Computed values

* LaCo4Ge6 [I-42m]: DFT (r2SCAN) absorption cross section per unit volume of a small sphere in water from 400 to 700 nm 9.1 μm²/μm³, absorption cross section per unit volume of a small sphere in water from 700 to 1350 nm 2.9 μm²/μm³
* Tb7RhBr12 [R-3]: r2SCAN+rVV10 (remark: has imaginary modes; without LO-TO splitting) maximum zone-center phonon frequency (no LO-TO splitting) 222 1/cm
* BaFe2(SeO3)4 [P2/c], 600 K: r2SCAN+U ω at 50% κph accumulation 49 1/cm, ω at 90% κph accumulation 272 1/cm
* wurtzite mercury(II) selenide: r2SCAN+rVV10 K0 53 GPa [experiment: HgSe (F-43m): bulk modulus 50 GPa]
* Bi2NiAlO6 [R3]: r2SCAN+U K0 131 GPa
* Cu2Ga2Se3Te [C2]: r2SCAN+D3(BJ) (remark: doubtful: it includes the strain energy of another functional's geometry) formation energy -0.49 eV atom⁻¹
* Zr4NiIr [I422]: DFT (r2SCAN) ρλ product along the least favorable axis 16.0 ×10⁻¹⁶ Ω m²
* AgCu2RuF8 [P-1]: r2SCAN+U largest magnetic moment from the spin density integrated over an atomic sphere 0.74 μB
* BaMgAu2 [R-3m]: DFT (r2SCAN) resistivity–mean free path product in the basal plane 13.31 10⁻¹⁶ Ω m², (ρλ)_c 24.32 10⁻¹⁶ Ω m²
* Cu(PF6)F [Imma]: r2SCAN and HSE06 high-frequency dielectric constant ε∞ 1.92, vibrational part of the static dielectric constant 2.97, refractive index (RI) 1.39, double refraction 0.066, below-gap reflectance 0.026, electronic dipole polarizability 6.54 Å³ per formula unit
* (100) RbK6Mo3O13 surface [P-1], on: anion: r2SCAN+U anion-site hydrogen adsorption energy ΔE_ads -2.80 eV
* Sm2NBr2Cl [C2/m]: r2SCAN+rVV10 (remark: 4f levels left out) E_above_hull 8 meV atom⁻¹, density ρ 5.70 g cm⁻³
* Cs2Ni3S4 [P6_3/mmc], Cs vacancy (V_Cs): r2SCAN+rVV10 with HSE06 band edges unpaired electron count at charge +1 0.00, unpaired electron count at charge 0 1, unpaired electron count at charge -1 0.00
* Al2GeTe4 [I-4]: r2SCAN + spin-orbit coupling (remark: The undoped crystal's own electrons and holes change the coefficient by 10 μV/K or more up to 10¹⁸ per cm³ at 600 K and up to 10¹⁹ at 900 K, and the second set's often at heavier doping and lower temperature too. Those values hang on the gap, and on giving electrons and holes the same relaxation time. r2SCAN usually makes a gap too narrow. HSE06 gives these bands a gap of 0.88 eV) 300 K thermoelectric power (TEP) without doping 137 μV/K, 600 K thermoelectric power (TEP) without doping 86 μV/K, 900 K thermoelectric power (TEP) without doping 54 μV/K
* Al2WO6 [P42/mnm], (001) surface, ending in AlO2 over WO2, from the bulk band edges: DFT (r2SCAN) VBM depth below vacuum 5.63 eV
* CsRb3AuI2Cl [Pm]: SevenNet-l3i5+D3(BJ) (machine-learned potential) V/N 45.0 Å^3/atom
* (100) C2H3CuN4S surface [P2_1/c], top layer H (out of CH), then C (out of CH) and 2 H, from the bulk band edges: hybrid DFT (HSE06) surface EA 0.70 eV
* Sr2CaO3 [Fddd], 600 K: DFT (r2SCAN) grain-interior phonon thermal conductivity parallel to a at 100 nm grain size 2.3 W/m-K, b-axis κph within one 100 nm crystallite 2.2 W/m-K, lattice contribution to the thermal conductivity along c within one grain of size 100 nm 2.0 W/m-K
* AlSn4 [P2/c]: DFT (r2SCAN) interband part of Im ε(ω) at a photon energy of 0.5 eV 194, interband part of Im ε(ω) at a photon energy of 0.75 eV 135, interband part of Im ε(ω) at a photon energy of 1 eV 81, interband part of Im ε(ω) at a photon energy of 1.25 eV 59, interband part of Im ε(ω) at a photon energy of 1.5 eV 41, interband part of Im ε(ω) at a photon energy of 2 eV 23
* C6H10N2O4 [Ibam]: r2SCAN+rVV10 formation energy -0.52 eV atom⁻¹
* Sr2CaAu4Ga3 [P-4m2]: DFT (r2SCAN) Young's modulus (Y) 47.4 GPa, Poisson's ratio 0.37, density ρ 8.68 g cm⁻³, incompressibility K 61.2 GPa, longitudinal sound velocity 3.12 km/s, vt 1.41 km/s
* Zr2Si2Te4Se3 [P-1]: hybrid DFT (HSE06) calculated electronic band gap 0.41 eV
* Sr6SSe3Te2 [C2/m]: MS-PBEl calculated electronic band gap 2.30 eV
* Ca3Al2O6 (C3A) [I4/mmm], F atom occupying an O lattice site (F_O), 8g site at (0, 0.5, 0.08): r2SCAN with HSE06 band edges emission FWHM at 300 K for hole capture in charge state 0 0.78 eV